As1 Se2 Te3 Y6 in C2/m by r2SCAN+rVV10 → energy above the ground-state hull 23 meV/atom, energy of cohesion 5.31 eV per atom, density of states at the Fermi energy 0.36 per eV per atom, bare Sommerfeld coefficient 10.2 mJ/(mol K²), crystallographic density Dx 6.01 g/cm3, formation energy with SOC -1.801 eV per atom
barium calcium nitride BaCaN in P3m1 by r2SCAN+rVV10 → energy above the ground-state hull 52 meV/atom, energy of cohesion 3.81 eV per atom, density of states at the Fermi energy 0.33 per eV per atom, bare Sommerfeld coefficient 2.31 mJ/(mol K²), crystallographic density Dx 3.70 g/cm3
B2 ScPt by r2SCAN → energy above the ground-state hull 15 meV/atom, energy of cohesion 6.16 eV per atom, density of states at the Fermi energy 0.54 per eV per atom, bare Sommerfeld coefficient 2.56 mJ/(mol K²), crystallographic density Dx 11.25 g/cm3, formation energy with SOC -1.278 eV per atom [experiment: Sommerfeld coefficient = 2.64 mJ/(mol K²) (CsCl type), formation enthalpy = -209.6 kJ/mol]
SrZrSb in P4/nmm by r2SCAN+rVV10 → energy above the ground-state hull 87 meV/atom, energy of cohesion 4.45 eV per atom, density of states at the Fermi energy 0.33 per eV per atom, bare Sommerfeld coefficient 2.31 mJ/(mol K²), crystallographic density Dx 5.72 g/cm3, formation energy with SOC -0.876 eV per atom
CuAu5Ge in C2/c by r2SCAN → energy above the ground-state hull 89 meV/atom, energy of cohesion 3.49 eV per atom, density of states at the Fermi energy 0.30 per eV per atom, bare Sommerfeld coefficient 5.04 mJ/(mol K²), crystallographic density Dx 15.23 g/cm3, formation energy with SOC 0.069 eV per atom
cobalt chromium sulfide CoCrS2 in P-4m2 by r2SCAN+rVV10 → energy above the ground-state hull 213 meV/atom, energy of cohesion 4.34 eV per atom, density of states at the Fermi energy 0.24 per eV per atom, bare Sommerfeld coefficient 2.28 mJ/(mol K²), crystallographic density Dx 4.06 g/cm3
zirconium bismuth antimonide Zr10Bi3Sb3 in P-62m by r2SCAN → energy above the ground-state hull 43 meV/atom, energy of cohesion 5.04 eV per atom, density of states at the Fermi energy 0.79 per eV per atom, bare Sommerfeld coefficient 29.9 mJ/(mol K²), crystallographic density Dx 8.51 g/cm3, formation energy with SOC -0.561 eV per atom
Ni3Zn intermetallic in Pmmn by r2SCAN → energy above the ground-state hull 37 meV/atom, energy of cohesion 3.95 eV per atom, density of states at the Fermi energy 0.95 per eV per atom, bare Sommerfeld coefficient 8.92 mJ/(mol K²), crystallographic density Dx 9.08 g/cm3
Cu4InGa intermetallic in F-43m by r2SCAN → energy above the ground-state hull 87 meV/atom, energy of cohesion 3.47 eV per atom, density of states at the Fermi energy 0.23 per eV per atom, bare Sommerfeld coefficient 3.30 mJ/(mol K²), crystallographic density Dx 8.78 g/cm3
SrPd2AsP in I4mm by r2SCAN → energy above the ground-state hull 15 meV/atom, energy of cohesion 4.12 eV per atom, density of states at the Fermi energy 0.37 per eV per atom, bare Sommerfeld coefficient 4.40 mJ/(mol K²), crystallographic density Dx 7.20 g/cm3
La3RuZn in P-1 by r2SCAN → energy above the ground-state hull 47 meV/atom, energy of cohesion 4.19 eV per atom, density of states at the Fermi energy 0.74 per eV per atom, bare Sommerfeld coefficient 8.70 mJ/(mol K²), crystallographic density Dx 6.83 g/cm3
magnesium scandium selenide MgScSe2 in P-3m1 by r2SCAN → energy above the ground-state hull 38 meV/atom, energy of cohesion 4.32 eV per atom, density of states at the Fermi energy 0.35 per eV per atom, bare Sommerfeld coefficient 3.36 mJ/(mol K²), crystallographic density Dx 4.61 g/cm3
barium lanthanum telluride BaLa3Te4 in Cmmm by r2SCAN+rVV10 → energy above the ground-state hull 33 meV/atom, energy of cohesion 4.99 eV per atom, density of states at the Fermi energy 0.58 per eV per atom, bare Sommerfeld coefficient 10.88 mJ/(mol K²), crystallographic density Dx 6.21 g/cm3, formation energy with SOC -1.871 eV per atom
yttrium ruthenium arsenide YRu4As12 in Im-3 by r2SCAN → energy above the ground-state hull 47 meV/atom, energy of cohesion 4.23 eV per atom, density of states at the Fermi energy 0.39 per eV per atom, bare Sommerfeld coefficient 15.6 mJ/(mol K²), crystallographic density Dx 7.48 g/cm3
C4 Ca4 N1 Ni3 in C2/m by r2SCAN → energy above the ground-state hull 53 meV/atom, energy of cohesion 5.15 eV per atom, density of states at the Fermi energy 0.30 per eV per atom, bare Sommerfeld coefficient 8.6 mJ/(mol K²), crystallographic density Dx 3.60 g/cm3
Sc2Fe3Rh intermetallic in P6_3/mmc by r2SCAN → energy above the ground-state hull 78 meV/atom, energy of cohesion 4.95 eV per atom, density of states at the Fermi energy 0.53 per eV per atom, bare Sommerfeld coefficient 7.56 mJ/(mol K²), crystallographic density Dx 6.56 g/cm3